First-principles data

PBEsol run on Sr2Zn2BiSbF2 [P4mm], on the lattice of Ba2Zn2BiSbF2 finished: lowest optical phonon at the zone centre (negative if imaginary) = 25.37 cm⁻¹
r²SCAN run on Y₃GaO [Cmcm] finished: states at the Fermi level = 0.50 per eV per atom
r²SCAN run on Sc₅Co₂Au [Fmmm], Ni_Au, 1 in 4 finished: density of states within about 0.4 eV of the Fermi level = 0.947 states/eV per atom
r2SCAN+rVV10 run on Sr₂IrN [P4/mmm] finished: energy of formation = -0.61 eV per atom
r2SCAN+rVV10 run on amorphous Hf36Al33Si31 oxide (remark: a learned potential made the glass) finished: density = 5.18 g/cm³
TM run on BiTe₂ [C2/m], two-dimensional crystal, 3 layers finished: theoretical band gap = 0.58 eV
HSE06 run on Y₂MgTe₄ [Fd3̄m] finished: theoretical band gap = 1.30 eV
r2SCAN+rVV10 run on CsNa₂Bi [P3̄m1] finished: field gradient Vzz (Cs) = -1.93 ×10²¹ V/m², field gradient's asymmetry (Cs) = 0.00, quadrupole coupling size (Cs) = 0.160 MHz, highest NQR line (Cs) = 0.034 MHz, field gradient Vzz (Bi) = 4.03 ×10²¹ V/m², field gradient's asymmetry (Bi) = 0.00
PBEsol run on Ba₂Ti₃Se₈(110) surface [C2/m], 6.6 Å film finished: theoretical smallest direct gap = 0.583 eV
r²SCAN run on PtGe3P2 [P1] finished: elastic constant (C44) = 78.7 GPa, elastic constant (C55) = 104 GPa, elastic constant (C66) = 96.0 GPa, elastic constant (C14) = 9.7 GPa, elastic constant (C15) = 2.6 GPa, elastic constant (C16) = -11.0 GPa
r2SCAN+rVV10 run on CuC₄ONH₇Cl [C2/m] finished: shear modulus = 4.2 GPa, Young's modulus = 11.4 GPa, Poisson ratio = 0.37, density = 2.03 g/cm³, hydrostatic bulk modulus = 13.9 GPa, universal anisotropy index = 8.0
HSE06 run on Co₅IrPd₆ [Cm], close pair (remark: doubtful: the cells may be in different spin or electronic states, so their differences needn't come from the stated change) finished: density of states within about 0.4 eV of the Fermi level = 0.343 states/eV per atom, spin polarisation near the Fermi level = -30.65 %, net spin moment of the cell = 27.71 μB, largest spin moment on one atom = 2.450 μB
r²SCAN run on Rb₂HfSe₃ [Cmcm] finished: r2SCAN gap without the coupling = 1.83 eV
r²SCAN run on Cu₂SiTeS₂ [Imm2] finished: volume = 20.1 Å³ per atom
r2SCAN+rVV10 run on MgSb₅ [C2/m] finished: energy of formation = -0.01 eV per atom
PET-OMat-S (machine-learned potential) run on Hf2AlSiGe [Imm2] finished: energy of formation = -0.56 eV per atom
r²SCAN run on Ba4SrAu4 [C2/m] finished: field gradient Vzz (Sr) = 0.20 ×10²¹ V/m², field gradient's asymmetry (Sr) = 0.17, quadrupole coupling size (Sr) = 1.45 MHz, highest NQR line (Sr) = 0.241 MHz
r2SCAN+rVV10 run on amorphous Al61Zr32Nb7 oxide (remark: a learned potential made the glass) finished: harmonic heat capacity (500 K) = 0.732 J/(g K), harmonic heat capacity (600 K) = 0.765 J/(g K)
r²SCAN run on Sr₂ZnTiO₅ [Ima2] finished: volume = 13.5 Å³ per atom
r²SCAN run on Mn₂CoSi₃ [P2₁] finished: theoretical band gap = 0.00 eV
r2SCAN+rVV10 run on Ba₆AgN₂ [C2/m] finished: volume = 41.7 Å³ per atom
evGW@r2SCAN run on Ba₂HgAs₂ [Cmc2₁], -1.6% biaxial strain in the (001) plane finished: theoretical band gap = 0.48 eV
r²SCAN run on ScFeGa₅ [P4/mmm] finished: electrons per atom (filled shells, Sc 3d) = 2.1, band centre from the Fermi level (filled shells, Sc 3d) = -2.35 eV, electrons per atom (filled shells, Fe 3d) = 6.9, band centre from the Fermi level (filled shells, Fe 3d) = -2.36 eV, electrons per atom (filled shells, Ga 4s) = 1.1, band centre from the Fermi level (filled shells, Ga 4s) = -6.71 eV
r²SCAN run on cubic perovskite CsHgF₃ [Pm3̄m] finished: volume = 19.3 Å³ per atom [experimental value: volume 19.09 Å³/atom (diffraction)]